AMSET (r²SCAN's bands fitted to HSE06's, with spin-orbit coupling) predicts that RbCuPdTe5 [P21/m] (temperature: 300, bands: hse06, carriers: electrons, doping: 19) has an AMSET thermopower at n = 10¹⁹ cm⁻³ and T = 300 K of -312 uV/K, a peak n-type thermoelectric power factor S²σ at 300 K from AMSET of 12.2 μW/(cm K²) and a ZT at optimal n-type doping (T = 300 K, assumed κ$_{L}$) of 0.31.
r²SCAN+U gives Sr$_{3}$LaMn$_{2}$O$_{8}$ [No. 38] a theoretical density of 5.73 g cm⁻³, a formation energy with respect to competing phases of -12 meV/atom and a DOS at the Fermi level of 0.05 per eV per atom.
r2SCAN meta-GGA gives Mg$_{2}$Ta$_{7}$H$_{11}$ [No. 12] a magnetic moment per atom of 0.00 Bohr magnetons per atom.
DFT-LDA predicts that Cd2HgS3 [I-4m2] (+1% biaxial strain in the (001) plane) has a ΔE vs. the undeformed cell of 0.634 meV/atom and a mean in-plane normal stress in the tension-positive convention of 0.469 GPa.
PBE+D3 gives B3 aluminum phosphide a volume of 20.5 Å^3/atom.
r²SCAN+rVV10 gives bracewellite (chromium oxyhydroxide) a largest atomic magnetic moment of 2.36 μB, a magnetic polarization J of 0.00 T and an E(lowest non-FM order) − E(FM) of -9 meV per magnetic atom.
r2SCAN meta-GGA gives NbN [Fm-3m] a formation energy of -1.11 eV atom⁻¹. As measured, NbN (phase not stated) has a formation enthalpy of -56.2 kcal/mol (298 K).
PET-OMAD-S (machine-learned potential) gives BAlN$_{2}$ [No. 115] a B$_{0}$ of 261 GPa.
PET-OMAD-S (machine-learned potential) predicts that InGa$_{2}$Al$_{2}$As$_{5}$ [No. 119] has a lowest q = 0 optical phonon frequency ν$_{opt}$ (minus sign if imaginary) of 47.39 1/cm.
r²SCAN+rVV10 gives barium calcium tungstate [No. 87] a volume of 14.7 Å^3/atom. When it is measured, the volume is 14.76 Å³/atom (diffraction).
r²SCAN+rVV10 predicts that LiAcSb$_{2}$Te [No. 129] has a formation energy of -1.06 eV atom⁻¹.
HSE06 hybrid DFT predicts that Ca$_{2}$Lu$_{2}$S$_{5}$ [No. 38] has a calculated smallest direct gap of 1.42 eV.
HSE06 hybrid DFT predicts that strontium metavanadate [No. 62] has a calculated smallest direct gap of 4.31 eV.
GGA-PBE gives pyrite iron disulfide [No. 205] (at 10 GPa) (remark: doubtful) a directionally averaged hole effective mass (harmonic mean) of 3.000 m₀.
PBE+D3(BJ) predicts that a neutral vacant indium site (site 1 of 3) in ordered In$_{0.75}$Ga$_{0.25}$Te [No. 156] (32-atom cell) has an average outward relaxation of the first-neighbor shell around the defect of -0.665 Å and a greatest distance moved by any host atom of 1.524 Å.
DD-r²SCANH with spin-orbit coupling predicts that LaAcO$_{2}$Te [No. 107] has a calculated electronic band gap of 3.19 eV.
r²SCAN+D3(BJ) predicts that potassium hydride [No. 225] has a directionally averaged hole effective mass (harmonic mean) of 1.242 m₀.
GGA-PBE gives RbTmO$_{2}$ [No. 166] a theoretical density of 7.06 g cm⁻³ and a formation energy with respect to competing phases of -70 meV/atom.
r²SCAN+rVV10 gives manganese sulfide [No. 194] a volume of 16.8 Å^3/atom. Measurements on MnS (F-43m) find a volume of 21.95 Å³/atom (diffraction).
r2SCAN meta-GGA gives Al2AsSb [P3m1] a lowest q = 0 optical phonon frequency ν$_{opt}$ (minus sign if imaginary) of 61.63 1/cm.
HSE06 hybrid DFT gives LiVO$_{2}$ [No. 88] a calculated smallest direct gap of 2.86 eV and a theoretical density of 4.20 g cm⁻³. Measurements on LiVO2 (R-3m) find a density of 4.4 g/cm³.
r2SCAN meta-GGA predicts that CaNiCl$_{3}$ [No. 221] has a formation energy of -1.41 eV atom⁻¹.
r2SCAN meta-GGA predicts that Ca$_{2}$Mg$_{2}$In [No. 139] has a theoretical density of 2.87 g cm⁻³, a formation energy with respect to competing phases of 50 meV/atom, a cohesive energy of the solid of 2.27 eV atom⁻¹ and a DOS at the Fermi level of 0.37 per eV per atom.
r2SCAN meta-GGA predicts that NaRhF6 [No. 148] has a theoretical density of 3.52 g cm⁻³, a formation energy with respect to competing phases of -40 meV/atom and a cohesive energy of the solid of 3.47 eV atom⁻¹.